Simulation summary

| formula | space group | system | theory | remark | result | lab value |
|---|---|---|---|---|---|---|
| CoCuNNi2 | P4/mmm, tetragonal | - | r2SCAN | - | Co local moment 1.61 μB; Ni local moment 0.28 μB; N local moment 0.09 μB | - |
| As6SiSn4 | Cc, monoclinic | - | r2SCAN+rVV10 | - | atomic volume 26.4 A^3/atom | - |
| Pd3V | P63/mmc, hexagonal | +1.5% biaxial strain in the (0001) plane, other dimensions held | HSE06 | - | DOS within ~0.2 eV of EF 0.515 states/eV per atom; spin polarization ratio near the Fermi energy 54.15 %; largest atomic spin magnetic moment 2.123 μB | - |
| Rh8SnY3 | R3m, rhombohedral | - | r2SCAN | - | ρ 9.65 g/cm³ | - |
| Al9LaY2 | R-3m, rhombohedral | - | r2SCAN | - | Vzz at the La nucleus 0.39 ×10²¹ V/m²; EFG asymmetry parameter η at the La site 0.00; La quadrupolar coupling magnitude 1.93 MHz; highest nuclear quadrupole resonance frequency of lanthanum 0.414 MHz; Vzz at the Y nucleus 0.98 ×10²¹ V/m²; EFG asymmetry parameter η at the Y site 0.00 | - |
| Cu5Pd3 | Cmmm, orthorhombic | +1.6% uniaxial strain along [001] | PBEsol | - | atomic volume 12.7 A^3/atom | - |
| Be2IPd3(001) slab | I4/mmm, tetragonal | - | RPBE | - | H adsorption energy (RPBE) 0.60 eV; S adsorption energy (RPBE) 1.66 eV; difference in energy of adsorption (H minus S) at the GGA-RPBE level -1.05 eV | - |
| AgAlO8Se2 | P-3, trigonal | - | r2SCAN | - | theoretical min. direct gap 3.09 eV | - |
| amorphous Al0.89Ba0.11O0.678N0.511 | - | - | r2SCAN+rVV10 | a learned potential made the glass; this method failed its lab check; its conductivities tend to be low | 600 K thermal conductivity by the Allen-Feldman (AF) method 1.41 W/mK | - |
| ZnAl2O4(111) (Fd-3m) on top of MgMoN2(0001) (P63/mmc) | - | - | r2SCAN+rVV10 | - | shortest nearest-neighbour distance across the interface 2.01 angstrom | - |
| PbS4Tl2Zr | C2/c, monoclinic | free carriers (electrons) | r2SCAN + SOC | The undoped crystal's own electrons and holes change the coefficient by 10 μV/K or more up to 10¹⁸ per cm³ at 900 K, and the second set's often at heavier doping and lower temperature too. Those values hang on the gap, and on giving electrons and holes the same relaxation time. r2SCAN usually makes a gap too narrow. HSE06 gives these bands a gap of 1.19 eV | maximum power factor per unit relaxation time (PF/τ) for Seebeck magnitudes ≥ 100 μV/K at 600 K 7.2 ×10¹⁰ W/(m K² s) | - |
| SrMg2N2 | P-3m1 | at 600 K | r2SCAN | - | third-order force as a percentage of the second-order force for classical thermal displacements 21; percent of heat-carrying phonon scattering due to four-phonon processes 11; percentage of κ_lat carried by phonon coherences 6 | - |
| Al2Nb3 | P4/mbm, tetragonal | - | isotropic Eliashberg theory in r2SCAN | - | isotropic Eliashberg Tc 0.0 K | - |
| Sn3Pb6Si | R3m | - | PBEsol | - | lowest zone-center optical phonon frequency (negative if imaginary) 15.11 cm^-1 | - |
| PtRu2 | R32, rhombohedral | - | HSE06 | - | theoretical band gap Eg 0.00 eV | - |
| RbCo2Se3 | Cmcm | - | r2SCAN | - | mean on-site interatomic force constant (IFC) for Rb 19 N/m; mean on-site interatomic force constant (IFC) for Co 153 N/m; mean on-site interatomic force constant (IFC) for Se 113 N/m | - |
| BIr24Zn24 | Pm, monoclinic | slab: large | RPBE | −0.79 eV on another face | DFT-RPBE adsorption energy of atomic chlorine minus that of OH -1.01 eV | - |
| SrAuSn2 | Cmcm | - | r2SCAN | - | reflectance at a wavelength of 450 nm 49 %; reflectance at a wavelength of 550 nm 44 %; reflectance at a wavelength of 633 nm 47 %; reflectance at a wavelength of 650 nm 48 % | - |
| In2K3Sb3 | Cmcm, orthorhombic | - | r2SCAN+rVV10 | - | theoretical min. direct gap 0.25 eV; theoretical Eg (with SOC) 0.20 eV | - |
| MgCdTe2 | Pmmm | 3 + 3 superlattice | r2SCAN | - | ρ 5.960 g/cm³; average nearest-neighbor distance 2.988 angstrom; a 4.261 angstrom; b-axis length 6.010 angstrom; lattice parameter c 12.79 angstrom; mean nearest-neighbour (NN) distance of cadmium for a coordination number of 6 3.033 angstrom | - |
| Y-211 (Y211) | - | - | r2SCAN | - | Cu a-axis RMS displacement at 298 K 0.068 angstrom; Cu rms displacement from equilibrium along b, ⟨u_b²⟩^(1/2), at 298 K 0.064 angstrom; 298 K rms displacement ⟨u_c²⟩^(1/2) of copper atoms 0.071 angstrom; O a-axis RMS displacement at 298 K 0.081 angstrom; O rms displacement from equilibrium along b, ⟨u_b²⟩^(1/2), at 298 K 0.082 angstrom; 298 K rms displacement ⟨u_c²⟩^(1/2) of oxygen atoms 0.085 angstrom | - |
| K3PaPu2Se6 | C2/m | - | r2SCAN+rVV10 | - | Pa local moment 1.10 μB; Pu local moment 5.10 μB | - |
| CaCuP | Amm2 | - | HSE03 | - | DOS within ~0.4 eV of EF 0.161 states/eV per atom | - |
| Bi4Ca10O3(001) slab | I4/mmm, tetragonal | outermost layer CaBi, subsurface Ca2O and, on the other side, outermost layer O, subsurface 2 Ca | r2SCAN+rVV10 | - | mean surface excess energy per unit area 0.48 J m⁻²; azimuthally averaged mean surface stress (tensile > 0) 0.9 N/m | - |
| Co2Si (dicobalt silicide) | Pnma, orthorhombic | Fe-for-Si substitution (Fe_Si), 1 in 8 | r2SCAN | - | substitutional energy 1.28 eV | - |
| EuTh4As5 | C2/m | - | r2SCAN+rVV10 | - | europium 5d occupation number per atom 1.7; europium 4f occupation number per atom 6.8; europium 4f band centre (filled states only, Fermi level at zero) -0.41 eV; thorium 6d occupation number per atom 2.6; thorium 5f occupation number per atom 0.5; thorium 5f band centre (filled states only, Fermi level at zero) -2.06 eV | - |
| LaO4W | Cmmm, orthorhombic | - | HSE06 | doubtful: a missing or small moment may come from starting with too little spin, or none | theoretical band gap Eg 0.00 eV | - |
| Ga2LuNi | Cmcm, orthorhombic | - | r2SCAN | - | Ni quadrupolar coupling magnitude 12.2 MHz; highest nuclear quadrupole resonance frequency of nickel 6.34 MHz; Vzz at the Ga nucleus 5.95 ×10²¹ V/m²; EFG asymmetry parameter η at the Ga site 0.07; Ga quadrupolar coupling magnitude 24.6 MHz; highest nuclear quadrupole resonance frequency of gallium 12.3 MHz | - |
| CsSbSe2 | P21/c, monoclinic | - | MS2 | - | atomic volume 36.5 A^3/atom | volume 35.65 Å³/atom (diffraction) |
| Ca4PdSr | Immm, orthorhombic | - | r2SCAN | - | reflectance at a wavelength of 450 nm 54 %; reflectance at a wavelength of 550 nm 67 %; reflectance at a wavelength of 633 nm 73 %; reflectance at a wavelength of 650 nm 75 % | - |
| LiFeWO4Cl | P21/m | - | r2SCAN+U | - | magnetic moment per atom 0.00 Bohr magnetons per atom | - |
| GaLaOS2 | Pbcm, orthorhombic | - | r2SCAN | - | mean net atomic charge of La from Bader analysis 2.03 e; mean net atomic charge of Ga from Bader analysis 1.60 e; mean net atomic charge of O from Bader analysis -1.34 e; mean net atomic charge of S from Bader analysis -1.14 e | - |